RhCu3Ag2 in Amm2 was studied in PET-OMat-S (machine-learned potential), where its formation energy from the elements equals 0.1 eV atom⁻¹.
AgZnF3 in P4/mbm, #127 was studied in r2SCAN, where its volume equals 12 Å³ per atom. As measured, AgZnF3 (Pm-3m) has a volume of 11.77 Å³/atom (diffraction).
Ti3Mn2Rh in P4/mmm was studied in r2SCAN + spin-orbit coupling, where its orbital contribution to the Rh magnetic moment with spins oriented along the c axis equals 0.005 μB and its orbital moment μL of Rh for spins parallel to the a axis equals 0.006 μB.
CaLaPdZn2 in C2 was studied in PBEsol, where its density of electronic states g(E) within roughly 0.4 eV on either side of the Fermi level equals 0.629 states/eV per atom, its maximum phonon frequency at Γ (simulation cell) equals 230.7 cm^-1 and its alloy formation enthalpy from the Immm parent compounds Ca2PdZn2 and La2PdZn2 equals 13.33 meV per atom.
Within r2SCAN+rVV10, C18H17NO in P-1 is found to have a volume of 9 Å³ per atom.
Within r2SCAN+U, Mg14FeAlO16 in Pmmm, #47 (remark: has imaginary modes; without LO-TO splitting) is found to have a maximum zone-center phonon frequency (no LO-TO splitting) of 688 cm^-1.
BaCaCdGa2GeO8 in P3, #143 was studied in r2SCAN, where its calculated band gap Eg equals 2.5 eV.
orthorhombic MoO3(100)/cubic PbSe(110) was studied in r2SCAN+rVV10 with HSE06 band edges, where its barrier height for holes going from MoO3 to PbSe equals -2.70 eV and its barrier height for electrons going from PbSe to MoO3 equals 0.192 eV.
Ni2O3 in C2/m, #12 was studied in r2SCAN+U, where its volume equals 10 Å³ per atom.
Positive charge carriers (holes) in LaTa3O9 in C2/m, #12 was studied in HSE06 + spin-orbit coupling, where its Seebeck coefficient α for a doping density of 1e+18/cm³ at 900 K equals 803 uV/K, its Seebeck coefficient α for a doping density of 1e+19/cm³ at 900 K equals 605 uV/K, its Seebeck coefficient α for a doping density of 1e+20/cm³ at 900 K equals 407 uV/K and its Seebeck coefficient α for a doping density of 1e+21/cm³ at 900 K equals 211 uV/K.
Holes in LiBeN in P21/c was studied in HSE06 + spin-orbit coupling, where its Seebeck coefficient α for a doping density of 1e+18/cm³ at room temperature equals 661 uV/K, its Seebeck coefficient α for a doping density of 1e+19/cm³ at room temperature equals 463 uV/K, its Seebeck coefficient α for a doping density of 1e+20/cm³ at room temperature equals 265 uV/K and its Seebeck coefficient α for a doping density of 1e+21/cm³ at room temperature equals 85 uV/K.
Within r2SCAN, V3B4 in Immm is found to have a density of electronic states g(E) within roughly 0.2 eV on either side of the Fermi level of 0.386 states/eV per atom.
Within r2SCAN+rVV10, RhSiSe in P21/c, #14 (temperature: 300, grain: 20) is found to have a r2SCAN BTE lattice thermal conductivity along c at room temperature of 22.74 W m-1 K-1.
Within r2SCAN shifted to the HSE06 gap, PmSmHo2N4 in P2/m is found to have a RI (λ = 589 nm, ⊥ ab plane) of 2.80, a RI at 589 nm (along a) of 2.82 and a n (E ∥ b, λ = 589 nm) of 2.82.
ZrPdSb(001) surface in Pnma, #62 (4.0 Å thick layer) was studied in HSE06 (remark: doubtful: it includes the strain energy of another functional's geometry), where its E_surf equals 1.6 J/m2.
Within r2SCAN, NbZn15 in P-6m2 is found to have a Vzz(Nb) of 2.50 ×10²¹ V/m², a quadrupole asymmetry parameter for niobium of 0.00, an absolute value of the nuclear quadrupole coupling constant of niobium of 19.3 MHz and a frequency of the uppermost Nb NQR line of 3.22 MHz.